r2SCAN+U predicts that Zn2CoMnO4 [Pm] has a gain of a spin spiral over the lowest collinear order of 1.8 meV per magnetic atom, a twist of the spin spiral of 449 ° per nm, a period of the spin spiral of 8 Å and an angle from collinear of the spiral's nearest spins that turn of 73 °.
r2SCAN meta-GGA predicts that VZn6 [Fm-3m] has a log moment slope with log volume of 1.48 and a hydrostatic bulk modulus of 90.6 GPa.
HSE06 hybrid DFT gives SrPbO3 [I4/mcm] a formation energy of -1.67 eV per atom. When SrPbO3 (Pnma) is measured, the formation enthalpy is -949.4 kJ/mol (powder, 298.15 K, isoperibol solution calorimetry in 6M HCl).
r2SCAN+rVV10 gives I4/mcm Mo5Si3(101) on C2/m Nb6C5(11-1) a work of separation of 4.69 J/m², a shortest distance across of 2.04 Å and a contact potential of 0.60 eV.
SevenNet-l3i5 (machine-learned potential) predicts that CuGe2P3 [Imm2] has a volume of 19.6 Å³ per atom.
r2SCAN+D3(BJ) gives Li2MgI4 [Cmmm] a calculated smallest direct gap of 4.191 eV.
r2SCAN meta-GGA predicts that ZnUO4 [Cmmm] has an electron density of states mass of 11 m_e, an effective density of conduction states at 300 K of 9.3e+20 per cm³, a distance to the next conduction band of 0.06 eV, a hole mass of 2.9 m_e, a hole density of states mass of 4.6 m_e and an effective density of valence states at 300 K of 2.5e+20 per cm³.
r2SCAN+U+rVV10 predicts that Cs3K3MnBr8 [R-3m] has an energy above hull of 61 meV/atom and a density of 3.27 g/cm³.
DFT-LDA predicts that the (101) surface of InGaTe2 [I4/mcm] (5.2 Å film) has a calculated smallest direct gap of 0.451 eV.
r2SCAN meta-GGA predicts that TbNiIrAs2 [P4/nmm] (remark: 4f moments left out) has a magnetic moment of 0.00 μB per atom.
r2SCAN+rVV10 gives a TiNi4P2(001) slab [P4_2/mnm] (d_slab = 7.0 Å) a surface energy of 2.39 J/m².
r2SCAN+SOC gives V3WGa2C2 [P3m1] a formation energy of -0.46 eV per atom.
DFT (PBEsol) predicts that Ti3MgC [Pm-3m] has a Poisson's ratio (Hill average) of 0.203, a longitudinal speed of sound in a polycrystal of 8.389 km/s, a transverse speed of sound in a polycrystal of 5.119 km/s and an elastic Debye temperature of 682.5 K.
r2SCAN+rVV10 predicts that a LiBaSb(10-10) slab [P6_3/mmc] (half a plane of Ba termination above LiSb) has a tensile surface stress averaged over directions of 0.8 N/m.
r2SCAN+U predicts that a Rb2Mn3O4(20-1) slab [C2/c] (O termination above MnO) has a surface energy of 0.63 J/m².
r2SCAN+rVV10 predicts that Fddd TiGe2(010) on Aea2 Si2CN4(100) has a shortest distance across of 2.01 Å and an interface dipole of 0.05 eV.
DFT-LDA predicts that BiSeBr [P2_1/m] has a volume of 29.6 Å³ per atom.
r2SCAN+rVV10 with HSE06 band edges gives 1L BiOBr in contact with ZrSiSe (remark: this method failed a lab check: a barrier's change between two contacts, against spectra) a hole barrier of 3.04 eV.
r2SCAN+rVV10 gives RbInGeTe3 [Cmcm] a quadrupole coupling size (In) of 140 MHz, a highest NQR line (In) of 22.8 MHz, a field gradient Vzz (Ge) of 2.53 ×10²¹ V/m², a field gradient's asymmetry (Ge) of 0.16, a quadrupole coupling size (Ge) of 12.0 MHz and a highest NQR line (Ge) of 1.99 MHz.
r2SCAN+U predicts that the (010) surface of NiAu2F8 [P21/c] (ending in F over AuF2 (out of AuF3), F (out of AuF3) and Ni) has a surface energy of 0.33 J/m².
r2SCAN meta-GGA gives NiGe2 [Cmce] an adsorption energy of N by r2SCAN of 0.77 eV.
r2SCAN+rVV10 gives LaYBiAs [R3m] an interband ε2 (3 eV) of 12 and an interband ε2 (5 eV) of 9.2.
HSE06 hybrid DFT gives Co2RhCl8 [C2/m] a calculated least direct gap of 0.61 eV.
r2SCAN shifted to the HSE06 gap gives 6H-perovskite Ba3TmRu2O9 a refractive index at 589 nm (across c) of 2.07 and a refractive index at 589 nm (along c) of 2.92.
DFT (PBEsol) predicts that Sr2Ca2Mg2AsP3 [Cm] (strained +2.25% in shear between [001] and [010]) has a lowest optical phonon at the zone centre (negative if imaginary) of 81.72 cm⁻¹.
r2SCAN meta-GGA predicts that La3Rh3Te4 [I-43d] has a formation energy of -1.28 eV per atom.
r2SCAN+rVV10 gives NiTeSe2 [P2_1] a volume of 23.2 Å³ per atom.
r2SCAN meta-GGA predicts that CsTh6Ga2Al5Ge2Si9 [P-6m2] has a magnetic moment of 0.00 μB per atom.
r2SCAN meta-GGA gives CaAg2P4O12 [P4/nbm] a formation energy of -2.19 eV per atom.
HISS+SOC predicts that Ba3Lu4O9 [R32] has a calculated band gap of 5.44 eV. Measurements on Ba3Lu4O9 (R3) find a band gap of 5.64 eV (powder, diffuse reflectance).
r2SCAN meta-GGA gives CsY(CO3)2 [C2/c] an energy above hull of 12 meV/atom, a cohesive energy of 6.01 eV/atom and a density of 3.99 g/cm³.
r2SCAN meta-GGA predicts that NaNbSeS [P6_3mc] has a rms displacement along one axis at 298 K (Na) of 0.112 Å, a rms displacement along one axis at 298 K (Nb) of 0.066 Å, a rms displacement along one axis at 298 K (Se) of 0.074 Å and a rms displacement along one axis at 298 K (S) of 0.076 Å.